Calculated properties

formula & space group & system & theory & cell volume per atom [Å³ per atom] & measured \\
\hline
tetragonal AcMnO$_{4}$ & I4$_{1}$/amd, no. 141 & - & r2SCAN+U & 16 & - \\
triclinic AlB$_{8}$ & P-1, no. 2 & non-spin-polarized & r2SCAN & 8 & - \\
orthorhombic Sc$_{3}$HfZr$_{2}$ & Pmmn, no. 59 & - & r2SCAN & 24 & - \\
orthorhombic Ca$_{2}$NiPdSn$_{4}$ & Amm2, no. 38 & - & r2SCAN & 22 & - \\
tetragonal Hf$_{4}$IrAu & P4/mmm, no. 123 & - & r2SCAN & 20 & - \\
MnNiAs4 & P2/m & - & r2SCAN & 17 & - \\
BaPtBiO6 & P312 & -0.5% uniaxial strain along [11-20] & PBEsol & 16 & - \\
orthorhombic GaOCl & Pmmn, no. 59 & - & r2SCAN+rVV10 & 16 & - \\
orthorhombic YVO$_{3}$ & Pnma, no. 62 & - & PBE0 & 11 & volume = 11.14 Å³/atom (diffraction) \\
monoclinic Ag$_{13}$(AsO$_{4}$)$_{3}$I$_{4}$ & P2$_{1}$/m, no. 11 & - & r2SCAN & 18 & - \\
GaSnIBr4 & #12 & - & r2SCAN+rVV10 & 43 & - \\
hexagonal SrGa$_{3}$ & P6$_{3}$/mmc, no. 194 & - & r2SCAN & 23 & - \\
CaMnO3 & I4/mcm & - & r2SCAN+U & 10 & - \\
tetragonal ordered CsI$_{0.5}$Br$_{3.5}$ & I4/mmm, no. 139 & - & r2SCAN+rVV10 & 40 & - \\
orthorhombic HfFe$_{6}$Zn$_{6}$ & Immm, no. 71 & - & r2SCAN & 14 & - \\
trigonal AgCuAu$_{3}$Sn$_{3}$ & P3m1, no. 156 & (10-10) biaxial strain, ε = -3% & r2SCAN & 21 & - \\
C15 UOs$_{2}$ & - & - & r2SCAN & 18 & volume = 17.68 Å³/atom (diffraction) \\
SrZrO3 & Cmcm & - & r2SCAN+rVV10 & 14 & SrZrO3 (Pnma): volume = 13.79 Å³/atom (diffraction) \\
trigonal RbTa$_{3}$O$_{6}$(SeO$_{3}$)$_{2}$ & P-3m1, no. 164 & - & r2SCAN & 15 & - \\
cubic V$_{6}$FeSn & Pm-3, no. 200 & - & r2SCAN & 14 & - \\
ZrI3 & Pmmn & - & optB88-vdW & 38 & ZrI3 (P63/mcm): volume = 37.78 Å³/atom (diffraction) \\
tetragonal LaScAl$_{2}$O$_{6}$ & P4/mmm, no. 123 & under 3 GPa pressure & r2SCAN+rVV10 & 10 & - \\
rhombohedral InGa$_{5}$AlSb$_{7}$ & R3m, no. 160 & - & r2SCAN & 30 & - \\
rhombohedral MgMn$_{2}$C & R3m, no. 160 & - & r2SCAN & 13 & - \\
hexagonal Sc$_{2}$MnIr$_{3}$ & P6$_{3}$/mmc, no. 194 & - & r2SCAN & 16 & - \\
cubic K$_{3}$VTe$_{4}$ & I-43m, no. 217 & - & r2SCAN & 38 & - \\
tetragonal CaZr(AsO$_{4}$)$_{2}$ & I-4m2, no. 119 & - & r2SCAN & 12 & - \\
trigonal FeGaTeO$_{6}$ & P-31c, no. 163 & - & r2SCAN+U & 11 & - \\
rhombohedral Hf$_{5}$Ga$_{2}$N$_{3}$ & R-3m, no. 166 & - & r2SCAN & 15 & - \\
monoclinic Ba$_{3}$Se$_{2}$S & C2/c, no. 15 & - & r2SCAN+rVV10 & 35 & - \\
tetragonal TiRuPdGa & I-4m2, no. 119 & - & HSE06 & 14 & - \\
NbW4Mo & Amm2 & - & PBEsol & 16 & - \\